HSE06 run on ScInW2O8 (P-3m1, #164) finished: a-axis length = 5.856 Å, c-axis lattice parameter = 7.544 Å, density = 4.857 g cm⁻³, nearest-neighbor distance averaged over all atoms = 1.901 Å
r2SCAN run on ordered In0.6Al0.4P0.2Sb0.8 (R3m, #160), Ge replacing Sb (GeSb) (site 2 of 4), 1 of 16 replaced finished: a-axis length = 4.409 Å, c-axis lattice parameter = 54.35 Å, ⟨d⟩ from the doped site to its 4 NNs = 2.605 Å, volume change per atom = -1.163 %
r²SCAN+rVV10 run on Sr2MnO2Cl2 (I4/mmm, #139) finished: a-axis length = 4.136 Å, c-axis lattice parameter = 15.00 Å, density = 4.311 g cm⁻³, nearest-neighbor distance averaged over all atoms = 2.422 Å; vs measured: a = 4.097, c = 14.994 Å (295 K, synchrotron powder XRD)
r²SCAN0 run on SmNbO4 (C2/c, #15) finished: a-axis length = 7.143 Å, b lattice parameter = 11.133 Å, c-axis lattice parameter = 5.112 Å, interaxial angle β = 131.27 degrees; vs measured: b = 11.18 Å (powder XRD, on the paper's own axes)